[PET-OMAD-S (machine-learned potential)] Mo₃Ti (P4/mmm): lowest optical-branch frequency at the BZ center (negative for an imaginary mode) = 179.4 cm-1, linear CTE α_avg (300 K) = 6.272 10⁻⁶/K, linear thermal expansion coefficient perpendicular to the c axis at 300 K = 6.701 10⁻⁶/K, linear thermal expansivity along c at 300 K = 5.416 10⁻⁶/K, macroscopic Grüneisen parameter at 300 K = 1.589, Cp at 300 K = 93.16 J/(mol K)
[GGA-PBEsol] GaCa₃O (Pm3̄m): lowest optical-branch frequency at the BZ center (negative for an imaginary mode) = 117.2 cm-1, linear CTE α_avg (300 K) = 15.32 10⁻⁶/K, macroscopic Grüneisen parameter at 300 K = 1.388, Cp at 300 K = 119.95 J/(mol K), entropy at 298.15 K = 163.65 J/(mol K)
[GGA-PBEsol] GaAuS₂ (Cc): lowest optical-branch frequency at the BZ center (negative for an imaginary mode) = 57.82 cm-1, one-third of the trace of the high-frequency dielectric tensor = 8.380, linear CTE α_avg (300 K) = 9.465 10⁻⁶/K, macroscopic Grüneisen parameter at 300 K = 0.445, Cp at 300 K = 90.92 J/(mol K), entropy at 298.15 K = 138.04 J/(mol K)
[PET-OMAD-S (machine-learned potential)] AlScSr₂O₆ (Fm3̄m): lowest optical-branch frequency at the BZ center (negative for an imaginary mode) = 60.86 cm-1, linear CTE α_avg (300 K) = 9.385 10⁻⁶/K, macroscopic Grüneisen parameter at 300 K = 1.461, Cp at 300 K = 206.7 J/(mol K), entropy at 298.15 K = 229.2 J/(mol K)
[GGA-PBEsol] ordered Ge₀.₂₅Si₀.₇₅ (P6̄m2): lowest optical-branch frequency at the BZ center (negative for an imaginary mode) = 68.35 cm-1, linear CTE α_avg (300 K) = 2.856 10⁻⁶/K, linear thermal expansion coefficient perpendicular to the c axis at 300 K = 2.685 10⁻⁶/K, linear thermal expansivity along c at 300 K = 3.198 10⁻⁶/K, macroscopic Grüneisen parameter at 300 K = 0.448, Cp at 300 K = 20.81 J/(mol K)
[r²SCAN] TlRhTiMg (F4̄3m): lowest optical-branch frequency at the BZ center (negative for an imaginary mode) = 142.4 cm-1, linear CTE α_avg (300 K) = 14.84 10⁻⁶/K, macroscopic Grüneisen parameter at 300 K = 2.505, Cp at 300 K = 96.32 J/(mol K), entropy at 298.15 K = 142.12 J/(mol K)
[GGA-PBEsol] RbCl (R3m): lowest optical-branch frequency at the BZ center (negative for an imaginary mode) = 60.24 cm-1, linear CTE α_avg (300 K) = 38.29 10⁻⁶/K, linear thermal expansion coefficient perpendicular to the c axis at 300 K = 38.52 10⁻⁶/K, linear thermal expansivity along c at 300 K = 37.82 10⁻⁶/K, macroscopic Grüneisen parameter at 300 K = 1.601, Cp at 300 K = 51.70 J/(mol K); vs experiment: RbCl (Fm-3m): linear thermal expansion coefficient = 35.9 10⁻⁶/K (298 K), linear thermal expansion coefficient = 36.1 10⁻⁶/K (300 K), linear thermal expansion coefficient = 36 10⁻⁶/K (300 K), Grüneisen parameter = 1.44, heat capacity = 51.2 J/(mol K) (298 K)
[r²SCAN] RhMnHf₂ (P4/mmm): lowest optical-branch frequency at the BZ center (negative for an imaginary mode) = 85.52 cm-1, linear CTE α_avg (300 K) = 7.235 10⁻⁶/K, linear thermal expansion coefficient perpendicular to the c axis at 300 K = 7.956 10⁻⁶/K, linear thermal expansivity along c at 300 K = 5.794 10⁻⁶/K, macroscopic Grüneisen parameter at 300 K = 1.678, Cp at 300 K = 96.40 J/(mol K)